We ran DFT (r2SCAN) on EuZn2Ge2 in I4/mmm, no. 139 and found that its magnitude of C_Q(Zn) is 7.17 MHz, its frequency of the uppermost Zn NQR line is 2.15 MHz, its electric field gradient V_zz at Ge is 8.00 ×10²¹ V/m², its EFG asymmetry (Ge) is 0.00, its magnitude of C_Q(Ge) is 37.9 MHz and its frequency of the uppermost Ge NQR line is 6.32 MHz. When GdGaO3 in Pnma is calculated with DFT (r2SCAN) (remark: without LO-TO splitting), the ω_max(Γ) is 678 cm⁻¹. We ran r2SCAN+rVV10 on Ba2AgAu3Bi4 in P-4m2, no. 115 and found that its ε_1 at 633 nm is 2.8 and its imaginary part of the dielectric function at 633 nm is 18. We ran DFT (r2SCAN) on K5Li2EuF10 in Pnma, no. 62 and found that its magnetization M is 0.33 μ_B/atom. When hexagonal YCu5 (0001) on a hexagonal CdS (0001)A substrate, coincidence cell 2 is calculated with r2SCAN+rVV10 (remark: this method failed a lab check: work of separation), the separation work is 1.84 J/m². When Ba2CuAg3O4 in C2/m, no. 12 is calculated with PBEsol+D3(BJ), the formation energy is -1.29 eV atom⁻¹. We ran r2SCAN+U+rVV10 on In3TiBr6 in P21/c, no. 14 and found that its μ_0M_s is 0.037 T. We ran r2SCAN+rVV10 and r2SCAN on Sr3In2As4 in Pnnm and found that its Froehlich coupling parameter of the electron polaron is 0.309, its E_b (electron polaron) is 6.9 meV, its electron polaron mass is 0.092 m_e, its Fröhlich polaron coupling constant for holes is 0.645, its hole polaron binding energy is 14 meV and its average LO phonon energy is 22 meV. When CeNiCl6 in P-31m is calculated with r2SCAN+U+rVV10, the energy above hull (E_hull) is 94 meV/atom and the ρ is 3.19 g cm⁻³. We ran DFT (r2SCAN) on LaRh2B2C in I4/mmm, no. 139 and found that its R(450 nm) is 50 %, its R(550 nm) is 49 %, its R(633 nm) is 48 % and its R(650 nm) is 48 %. When CaPt3P in P4/nmm, no. 129 is calculated with DFT (r2SCAN), the ω_p is 3.66 eV, the square root of the mean-square Fermi velocity is 4.51 ×10⁵ m/s, the product of resistivity and mean free path is 17.8 ×10⁻¹⁶ Ω m², the ω_p,min is 3.37 eV, the plasma frequency along the direction where it is highest is 4.18 eV and the ρλ along the most favorable axis is 13.0 ×10⁻¹⁶ Ω m². We ran DFT (PBEsol) on layered LCO (+3.6% uniaxial strain parallel to [1-100]) and found that its lowest q = 0 optical phonon frequency ν_opt (minus sign if imaginary) is 193.0 cm⁻¹, its κ_l,avg (300 K) is 21.46 W m-1 K-1, its in-plane (⊥ c) lattice thermal conductivity at 300 K is 29.28 W m-1 K-1, its c-axis phonon thermal conductivity κ_ph at T = 300 K is 5.824 W m-1 K-1 and its κ_l,avg (300 K, no isotope scattering) is 21.81 W m-1 K-1. Experimentally, unstrained LiCoO2 (R-3m) has a thermal conductivity of 4 W/(m K) (polycrystal, 280 K, steady-state). We ran DFT (r2SCAN) on Ba2PrRuO6 in C2/m, no. 12 and found that its phonon cutoff frequency is 757 cm⁻¹, its average phonon frequency ⟨ω⟩ is 277 cm⁻¹, its Debye characteristic temperature from the first moment of the phonon spectrum is 531 K, its zero-point energy is 51.5 meV/atom and its constant-volume specific heat capacity at 298 K is 0.340 J/(g K). When CuPbF6 in R-3, no. 148 is calculated with DFT (r2SCAN), the lowest q = 0 optical phonon frequency ν_opt (minus sign if imaginary) is -1096 cm⁻¹. When La3Pd3Pt in Imm2 is calculated with DFT (r2SCAN), the ω_p is 3.07 eV, the square root of the mean-square Fermi velocity is 3.75 ×10⁵ m/s, the product of resistivity and mean free path is 21.4 ×10⁻¹⁶ Ω m², the ω_p,min is 3.03 eV, the plasma frequency along the direction where it is highest is 3.11 eV and the ρλ along the most favorable axis is 19.5 ×10⁻¹⁶ Ω m². We ran DFT (r2SCAN) on AuAl(101) in P21/c, no. 14 and found that its surface energy γ is 0.99 J/m². When BeSnN2 in Pna21, no. 33 is calculated with DFT (r2SCAN), the energy spacing of the two uppermost valence bands is 0.04 eV. When Ag6Au5Zn in Immm, no. 71 is calculated with DFT (r2SCAN), the formation energy is -0.08 eV atom⁻¹. When Fm-3m PbTe(100) on Fm-3m BaTe(100) is calculated with r2SCAN+rVV10, the separation work is 0.424 J/m², the shortest nearest-neighbor distance across the interface is 3.25 Å and the interface dipole potential is 0.661 eV. We ran DFT (r2SCAN) on UWC2 in Pnma, no. 62 and found that its average Bader volume per U atom is 16.0 Å3, its average Bader volume per W atom is 13.0 Å3 and its average Bader volume per C atom is 10.9 Å3. We ran hybrid DFT (HSE06) on Hg2Zn2Se3Te in Cm, no. 8 (at the lattice parameters of Cd2Zn2Se3Te) and found that its calculated band gap E_g is 0.76 eV. We ran DFT (r2SCAN) on Sc6As3TeS2 in C2/m and found that its ε_1 at 633 nm is 5.8 and its imaginary part of the dielectric function at 633 nm is 6.0. When Na3ErTm2S6 in C2/m is calculated with DFT (r2SCAN), the average electron effective mass is 0.54 m_e. We ran r2SCAN+rVV10 with HSE06 band edges on a Fe substitutional on Nb (FeNb) in Rb2AgNbS4 in Fddd, no. 70 and found that its (+1/0) CTL above the VBM is 0.42 eV, its (+1/0) CTL below the CBM is 2.71 eV, its (0/-1) CTL above the VBM is 1.50 eV, its (0/-1) CTL below the CBM is 1.63 eV, its (-1/-2) CTL above the VBM is 2.43 eV and its (-1/-2) CTL below the CBM is 0.70 eV.